First-principles data

HSE06 run on In4Se3 (space group Pnnm), (100) surface, ending in InSe2 over InSe, from the bulk band edges finished: surface ionization energy = 5.51 eV
r²SCAN+rVV10, against HSE06's band edges run on AgCd2AlTe4 (space group I-42m), As on Te's site finished: defect's acceptor level, above the valence-band top = 0.47 eV, defect's deepest level, from the nearer band edge = 0.47 eV
r²SCAN+U run on orthorhombic Ac2 Np1 O6 (space group Pnnm, #58) finished: mean Bader charge (Ac) = 2.33 e, mean Bader charge (Np) = 2.79 e, mean Bader charge (O) = -1.24 e
r²SCAN+rVV10 run on trigonal As1 Cl1 Se1 (space group P3m1, #156) finished: energy above hull = 30 meV/atom, cohesive energy = 2.81 eV/atom, density = 4.38 g/cm³
r2SCAN run on cubic boron nitride, Mg(B)–Mg(B) center finished: transition level above valence band (0/-1) = 0.43 eV, transition level above valence band (-1/-2) = 1.49 eV
r²SCAN+rVV10 run on rhombohedral As1 Sb2 Te1 (space group R-3m, #166) finished: interband ε2 (3 eV) = 3.4, interband ε2 (5 eV) = 1.4
r2SCAN run on SrCo2Ga2B (space group P4/mmm) finished: formation energy = -0.28 eV per atom
r²SCAN with HSE06 band edges run on monoclinic rubidium dihydrogen phosphite (space group P21/c, #14), V(Rb) center, Wyckoff position 4e at (0.4, 0.24, 0.49) (remark: further charges may be stable) finished: unpaired electrons (charge 0) = 1, unpaired electrons (charge -1) = 0.00
r2SCAN run on Mn3Fe (space group P4/mmm) finished: unscreened plasma energy of free electrons = 3.33 eV, least unscreened plasma energy over polarisations = 3.07 eV, lowest plasmon = 12.50 eV, plasmonic quality −ε1/ε2 at 633 nm = 0.09, sunlight absorbed by an opaque piece = 41 %, daylight through a 10 nm film = 16 %
vdW-DF-cx run on hexagonal Al3 Pd2 Sm1 (space group P6/mmm, #191) finished: volume = 17.6 Å³ per atom [measured: volume = 17.76 Å³/atom (diffraction)]
r2SCAN run on hexagonal Ca1 N4 Ti3 (space group P63/mmc, #194) finished: density = 4.78 g/cm³, energy above competing phases = 18 meV/atom, cohesive energy = 6.18 eV/atom, states at Fermi level = 0.27 per eV per atom
r²SCAN with HSE06 band edges run on orthorhombic Mg1 O5 Sn2 (space group Cmcm, #63), Al(Sn) center finished: unpaired electrons (charge +1) = 0.00, unpaired electrons (charge 0) = 1, unpaired electrons (charge -1) = 0.00
HSE06 run on melt-quenched amorphous Si3N4, Ba(Si) center, site-to-site average (remark: this method missed its lab check in oxides; a learned potential made the glass; only 1 of 6 sites gave a value) finished: vertical level above valence band (charge 0 to -1) = 1.98 eV, vertical level below conduction band (charge 0 to -1) = 2.46 eV
r2SCAN run on tetragonal Fe1 Pt3 Rh12 (space group P4/mmm, #123) finished: sizes of spin moments (with spin-orbit coupling, Fe) = 3.38 μB, net spin moment (with spin-orbit coupling) = 4.59 μB per formula unit
r2SCAN run on RuRhGaSn (space group F-43m) finished: electrons per atom (filled shells, Ru 4d) = 7.6, band centre from the Fermi level (filled shells, Ru 4d) = -2.66 eV, electrons per atom (filled shells, Rh 4d) = 8.5, band centre from the Fermi level (filled shells, Rh 4d) = -3.28 eV, electrons per atom (filled shells, Ga 4s) = 1.1, band centre from the Fermi level (filled shells, Ga 4s) = -7.90 eV
PET-OMat-S (machine-learned potential) run on tetragonal Al3 Ru4 W1 (space group P4/mmm, #123) finished: shear modulus (Hill average) = 116.4 GPa, Young's modulus (Hill average) = 298.4 GPa, elastic constant C11 = 385.2 GPa, elastic constant C12 = 154.7 GPa, elastic constant C13 = 144.5 GPa, elastic constant C33 = 390.9 GPa